DFT results

Q: What does DFT-HSE06 give for a silicon interstitial (Si_i) in BaSiN2 (space group Cmce) (remark: further charges may be stable)?
A: The charge-state transition level (1+/0) referenced to the VBM is 2.50 eV and the donor ionization energy (1+/0) is 1.62 eV.

Q: What does DFT-r2SCAN give for SrGeSeO6 (space group P-31c)?
A: The in-plane (ab) electron effective mass is 0.56 m_0 and the c-axis electron effective mass is 0.85 m_0.

Q: What does DFT-r2SCAN give for platinum disulphide (space group Fd-3m)?
A: The wavenumber of the most intense infrared band is 314 cm^-1, the IR intensity of the most intense mode is 370 km/mol, the IR intensity summed over all modes is 378 km/mol and the highest polar longitudinal optical phonon frequency is 330 cm^-1.

Task: estimate the DFT-r2SCAN result for Ca2Pd3Al4Si (space group P-4m2).
Answer: absorption cross section per unit volume of a small sphere in water from 400 to 700 nm 26 μm²/μm³ and absorption cross section per unit volume of a small sphere in water from 700 to 1350 nm 4.6 μm²/μm³

Task: estimate the DFT-r2SCAN result for ordered Sc2Al0.5In0.5Si2 (space group P4/m) (+4.5% shear strain between [110] and [001]).
Answer: calculated band gap 0.00 eV

Task: estimate the r2SCAN+rVV10 shifted to the HSE06 gap result for stannic fluoride (space group Cmmm).
Answer: direct absorption onset at α = 1 μm⁻¹ 5.84 eV, calculated absorption onset relative to the band gap 0.07 eV, direct absorption onset at α = 10 μm⁻¹ 6.93 eV, direct absorption coefficient at 589 nm 0.00 per μm and ideal solar cell efficiency for a 0.5 μm thick absorber with direct absorption only 0.0 %

Q: What does DFT-r2SCAN give for Nb3FeB7 (space group Cmcm)?
A: The spectral reflectance R(λ) at 450 nm is 53 %, the spectral reflectance R(λ) at 550 nm is 59 %, the spectral reflectance R(λ) at 633 nm is 63 % and the spectral reflectance R(λ) at 650 nm is 64 %.

Q: What does DFT-r2SCAN give for A-type Lu2O3 (space group P-3m1)?
A: The Γ-point frequency of the computational cell's topmost phonon branch is 627.5 cm^-1.

Q: What does DFT-r2SCAN give for Mn5FeCo4 (space group P4/mmm)?
A: The calculated band gap is 0.00 eV.

Q: What does DFT-r2SCAN give for La8O8Te3Se (space group P4/mmm) (at 600 K)?
A: The median heat-carrier speed in the most thermally conductive direction is 1.8 km s⁻¹ and the median τ of heat-carrying phonons along the κ_max direction is 2.8 ps.

Q: What does DFT-r2SCAN give for Nb2Cr4C3 (space group Pnma) (no spin)?
A: The enthalpy of formation is -0.15 eV/atom.

Task: estimate the DFT-HSE06 result for Sc2C (space group R-3m) (remark: doubtful).
Answer: calculated Eg^dir 0.354 eV

Task: estimate the DFT-r2SCAN result for KAgCrO4 (space group P21/m).
Answer: hole effective mass along a 2.8 m_0, b-axis hole effective mass 14 m_0 and effective mass of holes along c* 37 m_0

Task: estimate the LDA+SOC result for BaRhGeSi2 (space group I4mm).
Answer: enthalpy of formation -0.65 eV/atom

Q: What does r2SCAN+rVV10 with HSE06 band edges give for the tin vacancy (V_Sn) in SnB2O3F2 (space group P31m) (in the growth that favours it most) (remark: further charges may be stable)?
A: The E_form (EF at midgap) is -0.46 eV.

When CsSnI3 (Pnma) is measured, the volume is 43.59 Å³/atom (300 K, diffraction).
Q: What does SCAN give for CsSnI3 (space group Pnma) (remark: it relaxed far from the starting structure)?
A: The cell volume per atom is 46.8 Å³/atom.

Q: What does DFT-HSE06 give for an Ag2PdSnF8(100) slab (space group P-1) (outermost layer Ag, subsurface F, from the bulk band edges)?
A: The E_vac − E_CBM is 4.75 eV.

Experimentally, V6O13 (C2/m) has a volume of 11.49 Å³/atom (diffraction).
Q: What does DFT-r2SCAN give for hexavanadium tridecaoxide (space group C2/m)?
A: The cell volume per atom is 11.4 Å³/atom.

Task: estimate the DFT-HSE06 result for the tantalum vacancy (V_Ta) in silver tantalate (space group R-3c).
Answer: charge-state transition level (3+/3-) referenced to the VBM 0.91 eV, charge-state transition level (3+/3-) under the CBM 2.46 eV, charge-state transition level (3-/4-) referenced to the VBM 1.05 eV, charge-state transition level (3-/4-) under the CBM 2.33 eV, charge-state transition level (4-/5-) referenced to the VBM 1.13 eV and charge-state transition level (4-/5-) under the CBM 2.25 eV

Task: estimate the DFT-r2SCAN result for GaAlNP (space group Pmn21).
Answer: Debye temperature from elastic constants 552.6 K

Task: estimate the r2SCAN with HSE06 band edges result for a substitutional aluminum impurity at the germanium site (Al_Ge) in germanium disulphide (space group I-42d) (in the growth that favours it most).
Answer: defect formation energy ΔHD,q (q = +3, EF = EV) 1.04 eV

When MgTiO3 (R-3) is measured, the band gap is 3.7 eV (298 K).
Task: estimate the HSEsol result for geikielite (magnesium titanium trioxide) (space group R-3).
Answer: calculated direct gap Eg^dir 5.42 eV

Task: estimate the DFT-r2SCAN result for Ca2CoRh4B4 (space group Fmmm).
Answer: ρλ figure of merit along the worst transport axis 35.0 ×10⁻¹⁶ Ω m²

Q: What does r2SCAN + SOC give for AgZn3InS5 (space group P1)?
A: The Seebeck coefficient at zero doping and 900 K with 1/τ(E) ∝ DOS(E) is -957 uV/K.

Task: estimate the r2SCAN shifted to the HSE06 gap result for SrCa2ZnF8 (space group P2/m).
Answer: n (λ = 589 nm, E at 32° to a) 1.48, refractive index along the b axis at 589 nm 1.49 and principal refractive index at 589 nm (axis inclined 37° to c) 1.49

Task: estimate the DFT-HSE06 result for KInSTe (space group Cc).
Answer: minimum optical phonon frequency ω_min at the Γ point (imaginary modes negative) 39.21 cm^-1

Task: estimate the DFT-r2SCAN result for Rb2NpNb3O12 (space group R-3m).
Answer: nearest-neighbour bond length d(Nb–O) 1.95 Å, nearest-neighbour bond length d(Np–O) 2.01 Å and nearest-neighbour bond length d(Rb–O) 3.14 Å

Task: estimate the DFT-HSE06 result for a substitutional titanium impurity at the hafnium site (Ti_Hf) in ordered Hf0.5Zr0.5O2 (space group Pc) (an ordered alloy) (remark: the host may rearrange around Ti_Hf(+2); shallow levels aren't counted).
Answer: highest thermodynamically stable charge state 2 e

Q: What does DFT-r2SCAN give for Y11ScCo35GaB24 (space group Cm)?
A: The ρ is 7.31 g cm⁻³, the cohesion energy is 5.48 eV/atom and the density of states at the Fermi energy is 0.23 per eV per atom.

Q: What does DFT-HSE06 give for a CsO3Br(11-20) slab (space group R3m) (16.1 Å film)?
A: The E_vac − E_CBM is 1.35 eV.

Task: estimate the r2SCAN + SOC result for conduction electrons in HfGeTe (space group P4/nmm) (remark: The undoped crystal's own electrons and holes change the coefficient by 10 μV/K or more up to 10²¹ per cm³ at 300 K, up to 10²¹ at 600 K and up to 10²¹ at 900 K, and the second set's often at heavier doping and lower temperature too. Those values, of which some even have their sign reversed, hang on the overlap, and on giving electrons and holes the same relaxation time. r2SCAN can close a real gap. HSE06 gives these bands no gap).
Answer: absolute Seebeck coefficient S(T = 900 K) at doping level N = 1e+18 cm⁻³ -1 uV/K, absolute Seebeck coefficient S(T = 900 K) at doping level N = 1e+19 cm⁻³ -1 uV/K and absolute Seebeck coefficient S(T = 900 K) at doping level N = 1e+20 cm⁻³ -1 uV/K

Q: What does DFT-r2SCAN give for Ti3C2P (space group P63/mmc)?
A: The mean imaginary part of the interband dielectric function from 800 to 2500 nm is 19.